According to AM05, PbF2 in Fm-3m, cubic has a longitudinal sound velocity of 3.63 km s⁻¹, a transverse sound velocity vt of 1.74 km s⁻¹ and a Debye characteristic temperature of 225 K. In the lab, it shows a longitudinal speed of sound of 3.431 km/s (fluorite, single crystal, 300 K, Hill average of single-crystal constants, ultrasonic pulse), a transverse speed of sound of 1.717 km/s (fluorite, 300 K, Hill average of single-crystal elastic constants, ultrasonic pulse) and a Debye temperature of 230 K (fluorite, low-temperature limit).

At the r2SCAN+rVV10 level, amorphous B42Al39Ba19 oxide (remark: a learned potential made the glass) shows a longitudinal sound velocity of 4.65 km s⁻¹ and a transverse speed of sound of 2.52 km s⁻¹.

At the PBE+D3 level, ZnTe shows a longitudinal sound velocity of 3.75 km s⁻¹, a transverse sound velocity vt of 2.01 km s⁻¹ and a Debye characteristic temperature of 218 K. In experiments on it, the longitudinal speed of sound is 3.8 km/s (298 K) and the Debye temperature is 223 K (zincblende, from elastic constants, low-temperature limit).

According to LDA, BaFe2Se3 in Pnma, orthorhombic has a longitudinal sound velocity of 3.73 km s⁻¹, a transverse sound velocity vt of 2.10 km s⁻¹ and a Debye characteristic temperature of 249 K. As measured, it has a Debye temperature of 205 K (orthorhombic, double chains of edge-sharing FeSe4 tetrahedra, single crystal, calorimetric, heat capacity).